DFT results

Within PET-OMat-S (machine-learned potential), AlNi2Pd (P4/mmm) is found to have a bulk modulus B of 179 GPa.

Within HSE06, Pa2AgCeO8 (F222) is found to have a maximum absolute local magnetic moment on Ag (atomic-sphere integration) of 0.50 μB and a maximum absolute local magnetic moment on O (atomic-sphere integration) of 0.12 μB.

Within r2SCAN, Ir7Ti4Ge6 (Im-3m) is found to have a stiffness coefficient c11 of 359 GPa, a stiffness coefficient c12 of 151 GPa and a stiffness coefficient c44 of 91.1 GPa.

Co7Fe3 (C2/m) was studied in r2SCAN, where its Fe 3d orbital occupancy per atom equals 6.7, its centroid of the occupied Fe 3d PDOS (E_F = 0) equals -3.36 eV, its Co 3d orbital occupancy per atom equals 7.7 and its centroid of the occupied Co 3d PDOS (E_F = 0) equals -3.15 eV.

Within r2SCAN, Sn3Rh2Y3 (Cmcm) is found to have a PDOS(E_F) of yttrium 4d orbitals per eV per atom of Y of 0.59, a PDOS(E_F) of rhodium 4d orbitals per eV per atom of Rh of 0.48, a PDOS(E_F) of tin 5s orbitals per eV per atom of Sn of 0.024 and a PDOS(E_F) of tin 5p orbitals per eV per atom of Sn of 0.36.

Within r²SCAN+rVV10 with HSE06 band edges, rhombohedral GaGeTe (0001) on top of orthorhombic Ta3N5 (001) is found to have a valence band offset (GaGeTe relative to Ta3N5) of 0.402 eV and a conduction band offset (GaGeTe relative to Ta3N5) of -1.03 eV.

Within r2SCAN, Al7CuLa2 (P4mm) is found to have a stiffness coefficient c11 of 134 GPa, a stiffness coefficient c12 of 40.5 GPa, a stiffness coefficient c13 of 57.5 GPa, a stiffness coefficient c33 of 136 GPa, a stiffness coefficient c44 of 61.1 GPa and a stiffness coefficient c66 of 56.4 GPa.

Within r2SCAN, Co2FeV (P4/mmm) is found to have a g(E_F) of 0.75 per eV per atom.

Within r²SCAN+rVV10, PtTe (P42/mmc) is found to have a reflectance at 450 nm of 50 %, a reflectance at 550 nm of 50 %, a reflectance at 633 nm of 46 % and a reflectance at 650 nm of 45 %.

Within r²SCAN shifted to the HSE06 gap, BaCdPH (R-3m) is found to have a n_∞ of 2.73, a high-frequency dielectric constant ε_∞ of 7.46, a refractive index n (λ = 589 nm) of 3.30, a long-wavelength birefringence of 0.240, a Δn at 589 nm of 0.512 and an E_onset (direct absorption, α = 1/μm) of 1.97 eV.

Within r2SCAN, delafossite ScAgO2 (at a temperature of 300 K) is found to have a median mean free path of heat carriers of 50 nm, a κ-weighted median phonon speed of 4.0 km/s and a median τ_ph (heat carriers) of 12 ps.

Within r²SCAN+rVV10, rhombohedral CuRhO2 (01-12) on tetragonal ZnAl2Te4 (100), fit 2 is found to have a work of separation (WoS) of 0.434 J/m², a minimum interfacial distance of 2.44 Å and an interface dipole Δ of -0.536 eV.

Within r2SCAN, RhTa5 (Cmmm) (remark: metallic, and in good metals electrons carry most of the heat) is found to have an electron thermal conductivity k_e at 300 K (WF law) of 42 W m⁻¹ K⁻¹, a B/G ratio of 3.02, a longitudinal speed of sound of 4.43 km/s, a transverse elastic wave velocity v_t of 2.12 km/s, an average speed of sound of 2.39 km/s, a Θ_D of 276 K and a κ_L,min of 0.73 W m⁻¹ K⁻¹.

Measurements on bulk CdS (P63mc) find a band gap of 2.42 eV. cadmium(II) sulfide (11-20) (R3m) (10.3 Å thick layer) was studied in HSE06, where its theoretical VBM–CBM gap equals 2.6 eV.

SrRuAs2 (P4/nmm) was studied in r2SCAN, where its ε_2 at 0.5 eV excluding the intraband (Drude) term equals 5.2, its ε_2 at 0.75 eV excluding the intraband (Drude) term equals 15, its ε_2 at 1 eV excluding the intraband (Drude) term equals 7.4, its ε_2 at 1.25 eV excluding the intraband (Drude) term equals 7.0, its ε_2 at 1.5 eV excluding the intraband (Drude) term equals 9.2 and its ε_2 at 2 eV excluding the intraband (Drude) term equals 15.

Within LDA, ordered GeS0.5Te0.5Se (Cm) is found to have a theoretical VBM–CBM gap of 0.2 eV.

TiAg3Se4 (111) (P-43m) (Ti termination above 3 Se and, on the other side, 3 Ag termination above Se) was studied in r²SCAN+rVV10, where its average surface formation energy equals 0.48 J/m² and its mean tensile surface stress averaged over in-plane directions equals 0.4 N/m.

Sc2SiSe (R-3m) (fixed Sc2SiS cell) was studied in PBEsol, where its DOS within ~0.2 eV of E_F equals 0.300 states/eV per atom and its average Fermi velocity equals 4.592 10⁵ m/s.

Ni substituting for Fe (12-fold site) in Fe5GaP (P4/mmm) (1 in 20) was studied in r2SCAN, where its DOS within ~0.4 eV of E_F equals 0.588 states/eV per atom, its spin polarization ratio near the Fermi energy equals -19.04 %, its M_tot per cell equals 45.6 μB and its max. atomic spin moment m_s equals 2.695 μB.

Mg2AsI6Br (001) (P-1) was studied in r2SCAN, where its E_surf equals 0.0 J/m².

MoZnN2 (P63mc) was studied in r2SCAN, where its mean force-constant self-term for Zn equals 166 N/m, its mean force-constant self-term for Mo equals 578 N/m and its mean force-constant self-term for N equals 285 N/m.

Within PBEsol, NiMoSi2 (Cm) is found to have a Poisson's ratio (Voigt–Reuss–Hill average) of 0.341, an isotropic aggregate V_P of 6.623 km/s, a v_t (polycrystal) of 3.253 km/s and a Debye temperature from elastic constants of 466.7 K.

Within r2SCAN, Zn6AuPt5 (Cmmm) is found to have an ε_2 at 0.5 eV excluding the intraband (Drude) term of 16, an ε_2 at 0.75 eV excluding the intraband (Drude) term of 13, an ε_2 at 1 eV excluding the intraband (Drude) term of 14, an ε_2 at 1.25 eV excluding the intraband (Drude) term of 16, an ε_2 at 1.5 eV excluding the intraband (Drude) term of 14 and an ε_2 at 2 eV excluding the intraband (Drude) term of 12.

SnIr5Ca2Si2 (P4/mbm) was studied in r2SCAN, where its PDOS(E_F) of calcium 3d orbitals per eV per atom of Ca equals 0.10, its PDOS(E_F) of iridium 5d orbitals per eV per atom of Ir equals 0.24, its PDOS(E_F) of tin 5s orbitals per eV per atom of Sn equals 0.056, its PDOS(E_F) of tin 5p orbitals per eV per atom of Sn equals 0.19 and its PDOS(E_F) of silicon 3p orbitals per eV per atom of Si equals 0.085.